Q: What does r²SCAN give for N migration by the vacancy mechanism in HfO2 (P21/c) (monoclinic, on O's site, paired with a vacancy of O, charge +1)?
A: The migration barrier (along [1 -1 0]) is 2.29 eV, the top of the highest hop in which the guest moves is 2.26 eV and the upper bound on the migration barrier (in all three dimensions) is 2.39 eV.

Task: estimate the r2SCAN+rVV10 and r2SCAN result for hexagonal Hg3AsSe4Br (P63mc).
Answer: strongest Raman line 163 cm-1, strongest Raman line percent of area 33, strongest Raman line efficiency 7600 ×10⁻⁹ per cm per sr, total Raman efficiency 23000 ×10⁻⁹ per cm per sr and mean electronic permittivity 8.33

Q: What does LDA give for an isolated sheet of rhombohedral ordered In0.5Ga0.5S0.5Te0.5 (R3m) (2-layer) (remark: doubtful)?
A: The surface ionization energy is 6.14 eV.

Task: estimate the r²SCAN result for tetragonal ordered LaCu2Ga1.5Al0.5 (P-4m2).
Answer: bulk modulus 93 GPa

Task: estimate the GGA-PBEsol result for trigonal palladium thiophosphate (Pd3P2S8) (P-3m1).
Answer: volume 23.3 Å³ per atom
Experiment gives it a volume of 22.54 Å³/atom (diffraction).

Task: estimate the r2SCAN+rVV10 result for cubic LuMg(100) on a rhombohedral gallium oxide (01-12) substrate (remark: this method failed a lab check: work of separation).
Answer: work of separation 3.90 J/m²

Q: What does r²SCAN give for monoclinic EuRbCs2F6 (P21/c)?
A: The other spins edge below the valence band top is 1.98 eV and the other spins edge above the conduction band bottom is 3.73 eV.

Q: What does HSE give for monoclinic AlYBaSe4 (P21/m)?
A: The theoretical least direct gap is 2.42 eV and the theoretical band gap with spin-orbit coupling is 2.14 eV.

Q: What does HSE give for triclinic C12H14ClNO2S (P-1)?
A: The theoretical band gap is 4.02 eV.

Q: What does r²SCAN give for trigonal PtLaSbO6 (P312) (remark: signs depend on the cell's orientation)?
A: The Pockels coefficient (r22) is -0.89 pm/V and the Pockels coefficient (r41) is 0.37 pm/V.

Q: What does HSE give for amorphous Si81Mg14Y5 oxynitride with 39% N (remark: a learned potential made the glass)?
A: The theoretical gap with tail states is 4.785 eV.

Task: estimate the r²SCAN result for the (010) surface of MgZnS2 (Pmc21) (ending in ZnS over MgS, from the bulk band edges).
Answer: surface ionization energy 6.93 eV

Task: estimate the r²SCAN result for rhombohedral Pu3CrLi4S8 (R-3m).
Answer: site moments (Cr) 3.10 μB and site moments (Pu) 4.66 μB

Task: estimate the HSE result for hexagonal nickel (Ni) (P63/mmc).
Answer: theoretical band gap 0.00 eV
In the lab, Ni (Fm-3m) shows a band gap of 0 eV (a metal, no gap).

Task: estimate the r2SCAN+rVV10 result for cubic ordered Mg0.125Cd0.875Te (F-43m).
Answer: shear modulus 13.5 GPa, Young's modulus 36.5 GPa, Poisson ratio 0.36, density 5.52 g/cm³, hydrostatic bulk modulus 42.1 GPa and universal anisotropy index 0.99

Task: estimate the r2SCAN+U result for triclinic Ba2CmMoO6 (P-1).
Answer: quadrupole coupling size (Mo) 3.50 MHz and highest NQR line (Mo) 1.04 MHz

Task: estimate the r2SCAN and r2SCAN+rVV10 result for orthorhombic SnAu2BaSe4 (I222).
Answer: refractive indices for light polarised (along a) 2.941, refractive indices for light polarised (along b) 2.720 and refractive indices for light polarised (along c) 2.507

Task: estimate the r2SCAN+rVV10 result for orthorhombic PbAgNaCl4 (Imma).
Answer: field gradient Vzz (Pb) -7.21 ×10²¹ V/m² and field gradient's asymmetry (Pb) 0.84

Task: estimate the r2SCAN+SOC result for electrons in the conduction band of monoclinic AuCuSe4 (P21/m) (remark: The undoped crystal's own electrons and holes change the coefficient by 10 μV/K or more up to 10¹⁸ per cm³ at 300 K, up to 10¹⁹ at 600 K and up to 10²⁰ at 900 K, and the second set's often at heavier doping and lower temperature too. Those values hang on the gap, and on giving electrons and holes the same relaxation time. r2SCAN usually makes a gap too narrow. HSE06 gives these bands a gap of 0.52 eV).
Answer: Seebeck coefficient at 300 K (doping 1e+18 per cm³) -162 μV/K, Seebeck coefficient at 300 K (doping 1e+19 per cm³) -215 μV/K and Seebeck coefficient at 300 K (doping 1e+20 per cm³) -69 μV/K

Q: What does r²SCAN give for Cu3TaSe3Te (R3m)?
A: The lowest optical phonon at the zone centre (negative if imaginary) is 70.84 cm⁻¹, the mean lattice thermal conductivity at 300 K is 4.411 W/(m K), the lattice thermal conductivity across the c axis at 300 K is 4.288 W/(m K), the lattice thermal conductivity along the c axis at 300 K is 4.659 W/(m K) and the mean lattice thermal conductivity at 300 K with a single isotope of each element is 4.450 W/(m K).

Task: estimate the r²SCAN result for trigonal AlCo2Ge2 (P-3m1).
Answer: volume 13.2 Å³ per atom

Task: estimate the r2SCAN+rVV10, against HSE06's band edges result for Cr on Sn's site in Cd2SnSiAs4 (I-4).
Answer: defect's acceptor level, above the valence-band top 0.71 eV, defect's deepest level, from the nearer band edge 0.21 eV, peak of the defect's emission 0.59 eV and defect's classical barrier to capture 0.76 eV

Q: What does r²SCAN give for cubic Ca3NF3 (Pm-3m) (T/K = 600)?
A: The median free path (heat carriers) is 13 nm, the median speed (heat carriers) is 3.9 km/s and the median lifetime (heat carriers) is 3.9 ps.

Task: estimate the r²SCAN result for orthorhombic Cr3CP (Cmcm).
Answer: mean Bader charge (Cr) 0.98 e, mean Bader charge (C) -1.62 e and mean Bader charge (P) -1.32 e